DFT results

crystal	space group	system	method	atomic volume [Å3/atom]	experiment
In2CaO4	Fd-3m, cubic	ε_biax = -3.6% in the (001) plane	HSE	14	-
TiNiGe	P-6m2	-	HSE	14	-
SrRu2O6	P-31m	-4.5% biaxial strain in the (0001) plane	DFT-LDA	13	-
CaB4O6F2	P-1, triclinic	-	r²SCAN	12	-
Ru2RhNiAl4	P4mm	-	HISS+SOC	13	-
PbV2O6	C2/m	-	r2SCAN+rVV10	14	-
β-V2N	P-31m	-	GGA-PBEsol	10	-
SrGePN3	C2/m	-	r²SCAN	16	-
Au3AgMg2Y3	Amm2, orthorhombic	-	r²SCAN	22	-
VNbC2	P4/mmm, tetragonal	1/1 superlattice	MS2	10	-
C26H10F4S4	P2_1/c, monoclinic	P = 1.5 GPa	HSE06+D3(BJ)	10	C26H10F4S4 (P21/c) at ambient pressure: volume 11.46 Å³/atom (113 K, diffraction)
TaVMg2N4	P2/m, monoclinic	-	SevenNet-0 (machine-learned potential)	10	-
HgMn5S4Se2	P3m1, trigonal	-	GGA-PBEsol	23	-
HgK2BrCl3	R-3m, rhombohedral	-	r2SCAN+rVV10	33	-
In4PAsSb2	C2, monoclinic	-	r²SCAN	31	-
V4Hf3O16	P-1, triclinic	spin-unpolarized	r2SCAN+U	11	-
Ti5Ge3Se	P6_3/mcm, hexagonal	-	MACE-MPA-0 (machine-learned potential)	16	-
Sn2Ag2Mg2Ca	R-3m, rhombohedral	-	r²SCAN	23	-
PdRaCl6	R-3m, rhombohedral	-	r2SCAN+rVV10	26	-
Ga2Cr2SeS5	Cm, monoclinic	-	rev-vdW-DF2	20	-
Ti4CuAl	P4/mmm	-	PET-OMat-S (machine-learned potential)	16	-
Au2AsPSe8	P1, triclinic	-	r2SCAN+D3(BJ)	29	-
Cu3Au-type Pt3Mn	-	ε_biax = +2% in the (111) plane	r²SCAN	15	unstrained Pt3Mn (Pm-3m): volume 14.80 Å³/atom (diffraction)
RhPO4	Cmcm, orthorhombic	-	r²SCAN	11	-